Calculated properties

CaPbAg4Ge2S8 (space group P222)
functional: DFT (PBEsol)
volume per atom: 21.3 A^3/atom

monoclinic PdSe$_2$ (palladium diselenide) (space group P2$_1$/c, no. 14), (001) plane strained biaxially by -1%
functional: r2SCAN+rVV10
remark: without LO-TO splitting
highest-frequency Γ mode without LO–TO splitting: 262 cm^-1
measured: unstrained PdSe2 (orthorhombic puckered pentagonal layered, Pbca): highest zone-centre phonon = 271.5 cm⁻¹ (300 K, Raman)

MnFe5Co2 (space group Pmmm)
functional: r2SCAN meta-GGA
density: 8.004 g/cm^3
average nearest-neighbor distance: 2.453 Å
a: 4.020 Å
b-axis lattice constant: 4.094 Å
c-axis lattice parameter: 5.698 Å
average of the 14 shortest interatomic distances from the Co site: 2.643 Å

Ba2CdUO6 (space group Fm-3m)
functional: r2SCAN+SOC
intrinsic Seebeck coefficient at 900 K: 1031 uV/K

rhombohedral TaFeZn (space group R$\bar{3}$m, no. 166)
functional: r2SCAN meta-GGA
D(E$_F$) with spin-orbit interaction: 0.50 per eV per atom
cohesive energy including spin-orbit coupling: 4.64 eV/atom

triclinic Ba$_2$Co$_2$Ge$_2$C (space group P$\bar{1}$, no. 2)
functional: r2SCAN meta-GGA
reflectance at a wavelength of 450 nm: 38 %
reflectance at a wavelength of 550 nm: 40 %
reflectance at a wavelength of 633 nm: 43 %
reflectance at a wavelength of 650 nm: 43 %

monoclinic Y$_6$Sb$_2$TeSe$_3$ (space group C2/m, no. 12)
functional: r2SCAN+rVV10
average QTAIM charge of Y: 1.69 e
average QTAIM charge of Sb: -1.84 e
average QTAIM charge of Te: -1.47 e
average QTAIM charge of Se: -1.67 e

tetragonal ZrPd$_5$Sn (space group P4/mmm, no. 123)
functional: r2SCAN meta-GGA
volume per atom: 17.3 A^3/atom

TaRuCoGa (space group F-43m)
functional: HSE03
D(E) averaged from about 0.4 eV below to about 0.4 eV above E$_F$: 0.291 states/eV per atom
DOS spin polarization near E$_F$: 95.57 %
largest local spin magnetic moment μ$_{spin}$: 1.473 Bohr magnetons

monoclinic SrV(AsO$_4$)$_2$(101) slab (space group C2/m, no. 12), O termination above O and 2 O, from the bulk band edges
functional: r2SCAN+U
surface EA: 5.60 eV

orthorhombic LaRhGe$_2$ (space group Cmcm, no. 63)
functional: r2SCAN meta-GGA
average QTAIM charge of La: 1.56 e
average QTAIM charge of Rh: -0.92 e
average QTAIM charge of Ge: -0.32 e

trigonal AlGeTe$_3$ (space group P$\bar{3}$1m, no. 162)
functional: r2SCAN+rVV10
heat of formation: -0.29 eV/atom

Sr2Fe2Ge2C (space group C2/m)
functional: r2SCAN meta-GGA
average QTAIM charge of Sr: 1.39 e
average QTAIM charge of Fe: 0.21 e
average QTAIM charge of Ge: -0.94 e
average QTAIM charge of C: -1.31 e

Rb2C3O3N3H (space group Cmcm)
functional: r2SCAN meta-GGA
electron density-of-states effective mass: 7.2 m_e
N$_C$ (300 K): 4.9e+20 per cm³
energy difference between the first and second conduction bands: 0.05 eV
effective hole mass: 9.4 m_e
effective hole mass for density of states calculations: 13 m_e
300 K effective density of valence-band states N$_V$: 1.1e+21 per cm³

orthorhombic Cu$_5$Au (space group Amm2, no. 38)
functional: r2SCAN meta-GGA
D(E$_F$) with spin-orbit interaction: 0.29 per eV per atom

tetragonal Ga$_2$Te$_5$ (digallium pentatelluride) (space group I4/m, no. 87)
functional: r2SCAN+rVV10
temperature derivative of thermal pressure in the a direction at 300 K: 0.79 MPa/K
thermal pressure coefficient along the b axis at 300 K: 0.79 MPa/K
thermal pressure coefficient along the c axis at 300 K: 0.97 MPa/K